Calculated properties

Y₅PdAu₄ [#123] by DFT (r2SCAN) -> theoretical band gap Eg 0.00 eV
SrAs₂O₆ [#162] by DFT (r2SCAN) -> low-frequency dielectric constant 9.6
Li4Sr2PbSn [Pmm2] by DFT (r2SCAN) -> optical absorption per unit volume of a small spherical particle in water between 400 and 700 nm 15 μm²/μm³, optical absorption per unit volume of a small spherical particle in water between 700 and 1350 nm 1.2 μm²/μm³
Ca2Cu3ZnSi4 [P-4m2] by DFT (r2SCAN) -> spectral reflectance R(λ) at 450 nm 42 %, spectral reflectance R(λ) at 550 nm 46 %, spectral reflectance R(λ) at 633 nm 44 %, spectral reflectance R(λ) at 650 nm 44 %
SrCu2SiS4 [P-42c] by HSE12s -> theoretical band gap Eg 2.12 eV [experiment: SrCu2SiS4 (trigonal): band gap 3.04 eV]
CaCuSb [P63/mmc], Ca on Cu's site, in the growth that favours it most by r²SCAN with HSE06 band edges -> defect formation energy at the valence band maximum (q = +1) 2.51 eV, defect formation energy at the valence band maximum (q = 0) 2.79 eV
PdAuSn [F-43m] by DFT (r2SCAN) -> volume per atom 20.9 Å³ per atom
Hg₂Zn₃Te₅ [#8], (0 1 0) surface, 8.8 Å film by DFT (r2SCAN) -> surface electron affinity (EA) 3.77 eV
Ti₂Rh₅Ge [#55] by DFT (r2SCAN) -> absolute value of the nuclear quadrupole coupling constant of germanium 28.7 MHz, highest zero-field quadrupole resonance frequency of the Ge nuclei 4.71 MHz
Ba2Cu(PO4)2 [C2/m], (001) surface, ending in O over O and Ba by DFT (r2SCAN) -> mean tensile surface stress (τ11 + τ22)/2 0.9 N/m
Zr₃Pt₄Sb₄ [#121] by r²SCAN + spin-orbit coupling (remark: The undoped crystal's own electrons and holes change the coefficient by 10 μV/K or more up to 10¹⁸ per cm³ at 900 K, and the second set's often at heavier doping and lower temperature too. Those values hang on the gap, and on giving electrons and holes the same relaxation time. HSE06 gives these bands a gap of 1.31 eV) -> intrinsic Seebeck coefficient at 600 K with DOS scattering -104 μV/K, intrinsic Seebeck coefficient at 900 K with DOS scattering -104 μV/K
Sc₄SnCSb [#63] by DFT (r2SCAN) -> 3d-projected local density of states at the Fermi level per eV per scandium atom 1.13, 5s-projected local density of states at the Fermi level per eV per tin atom 0.007, 5p-projected local density of states at the Fermi level per eV per tin atom 0.088, 2p-projected local density of states at the Fermi level per eV per carbon atom 0.041, 5s-projected local density of states at the Fermi level per eV per antimony atom 0.006, 5p-projected local density of states at the Fermi level per eV per antimony atom 0.051
Sr₂MnScO₆ [#225] by r²SCAN+U -> highest zero-field quadrupole resonance frequency of the O nuclei 0.532 MHz
LiGaHfBr₆ [#163] by r²SCAN+rVV10 -> me* in the ab plane 1.1 m_e, electron mass parallel to the c-axis 0.79 m_e
2H-AuAlO2 [P63/mmc], at 600 K by DFT (r2SCAN) -> phonon thermal conductivity along the a axis 17 W/mK, κL along b 17 W/mK, c-axis phonon thermal conductivity kph 14 W/mK
Mg5Rh6Ge [Immm] by DFT (r2SCAN) -> average Bader volume of Mg 5.1 Å^3, average Bader volume of Rh 22.4 Å^3, average Bader volume of Ge 13.3 Å^3
Ra2EuBiO6 [C2/m] by DFT (r2SCAN) -> Eu spin moment magnitude (with SOC) 5.88 μB
Rb₂TeBr₆ (rubidium hexabromotellurate) [#87], S at the Br position (1-fold site), 1 in 24 by r²SCAN0 -> theoretical largest energy gap near the Fermi level 1.891 eV, net spin magnetisation per cell 1 μB, maximum local spin moment 0.240 μB [experiment: undoped Rb2TeBr6 (Fm-3m): optical gap 2.07 eV (powder, UV-visible absorption edge)]
MgBi₂O₆ [#162] by DFT (PBEsol) -> heat of formation -1.26 eV per atom
BAl₆P₂As₅ [#44], +0.5% biaxial strain in the (001) plane by DFT (r2SCAN) -> a 3.880 Å, lattice parameter b 3.889 Å, c-axis length 38.83 Å, theoretical density 3.452 g/cc, mean nearest-neighbor separation 2.372 Å, distance from aluminum to the closest atom in its first coordination shell 2.370 Å
double perovskite strontium yttrium tantalate by hybrid DFT (HSE06) -> theoretical Eg (direct) 5.479 eV [experiment: optical gap 4.7 eV (at room temperature, from the onset of optical absorption)]
Ca₃CuIn₃Ge₂ [#189] by DFT (r2SCAN) -> main component Vzz of the EFG tensor at Ge -14.5 ×10²¹ V/m², quadrupole asymmetry parameter for germanium 0.00, absolute value of the nuclear quadrupole coupling constant of germanium 68.5 MHz, highest zero-field quadrupole resonance frequency of the Ge nuclei 11.4 MHz
TaZrInAl [#99] by hybrid DFT (HSE06) -> volume per atom 19.1 Å³ per atom
NaSr2AlP3 [C2/m] by DFT (r2SCAN) -> me* along a 0.24 m_e, me*[010] 0.76 m_e